- CdTe, doped with 10^17.8 cm⁻³ As, grown at 420 °C with anion share 0.2: r2SCAN (remark: in holes, at the solubility limit) log10 of the doping limit per cm³ 18.69
- Ti2Cd (I4/mmm): PBEsol lowest optical phonon at the zone centre (negative if imaginary) 107.9 cm⁻¹, resistivity from phonons at 300 K (in the basal plane) 35.36 μΩ cm, resistivity from phonons at 300 K (along c) 37.23 μΩ cm, electron-phonon coupling constant λ 0.411, electrons' mean free path at 300 K 6.724 nm
- face-centered cubic platinum: PBEsol volume 15 Å³ per atom; vs expt.: volume = 15.08 Å³/atom (diffraction)
- Ca9Ag2Al7 (Pmmm): r2SCAN magnetic moment 0.0 μB per atom
- zinc-blende AlP (F-43m): PBEsol mean lattice thermal conductivity at 300 K 86.25 W/(m K), mean lattice thermal conductivity at 300 K with a single isotope of each element 86.25 W/(m K); vs expt.: thermal conductivity = 0.9 W/(cm K) (300 K)
- ScGeH (Cmcm): r2SCAN energy above competing phases 35 meV/atom, states at Fermi level 0.23 per eV per atom
- lithium zinc nitride LiZn4N3 (P3m1, trigonal): r2SCAN volume 11 Å³ per atom
- CrVF5 (C2/c): r2SCAN+rVV10 magnetic moment 0.0 μB per atom; vs expt.: saturation moment per atom = 0.123 μB
- (100) Al2PAs surface (Pmn2_1, orthorhombic), 3.9 Å film: rSCAN surface electron affinity 3.8 eV
- NaAlSiO4 (P-6, hexagonal): r2SCAN magnetic moment 0.0 μB per atom
- LuSbO4 (C2/c, monoclinic): r2SCAN density 8.34 g/cm³, cohesive energy 5.60 eV/atom
- Sn2SSe3 (Pc, monoclinic), sheet, 1 layer: LDA (remark: doubtful) surface ionization energy 6.3 eV
- Ge2SiH (P-3, trigonal): r2SCAN+rVV10 density 4.00 g/cm³, cohesive energy 3.79 eV/atom
- hafnium(IV) silicate (I4_1/amd, tetragonal): r2SCAN0 magnetic moment 0.0 μB per atom
- β-Li3N (P63/mmc): r2SCAN density 1.714 g/cm³, mean distance to the nearest neighbour 2.046 Å, lattice constant a 3.524 Å, lattice constant c 6.276 Å, mean distance from the N site to its 11 nearest neighbours 2.185 Å; vs expt.: a = 3.552, c = 6.311 Å (β); Li3N (P6/mmm): density = 1.27 g/cm³
- In4Se3S (Cm, monoclinic), sheet, 2 layers: HSE06@PBE theoretical band gap 1.7 eV
- Na2Au3Al (R-3m): r2SCAN magnetic moment 0.0 μB per atom
- barium imide (I4mm, tetragonal): HSE06, on the structure from r2SCAN, of the electrons alone, at long wavelengths refractive index in HSE06 2.057, birefringence in HSE06 0.075
- Th2CN (R-3m, rhombohedral): r2SCAN density 11.05 g/cm³, energy above competing phases -4 meV/atom, cohesive energy 7.17 eV/atom, states at Fermi level 0.31 per eV per atom
- Sc2CuAl3 intermetallic (R-3m, rhombohedral): PBEsol with the coupling to phonons Sommerfeld coefficient γ 13.47 mJ/(mol K²)
- titanium tantalum carbide TiTa2C3 (P6_3/mmc, hexagonal): r2SCAN density 11.23 g/cm³, energy above competing phases 82 meV/atom, cohesive energy 8.01 eV/atom, states at Fermi level 0.27 per eV per atom
- YAgCd intermetallic (P-62m, hexagonal), (10-11) surface plane: PBEsol surface energy 1.2 J/m²
- brucite (MgH2O2): PET-MAD-S 1.6+D3(BJ) (machine-learned potential) volume 8 Å³ per atom; vs expt.: volume = 8.15 Å³/atom (diffraction)
- SiC (Pbam): PBE magnetic moment 0.0 μB per atom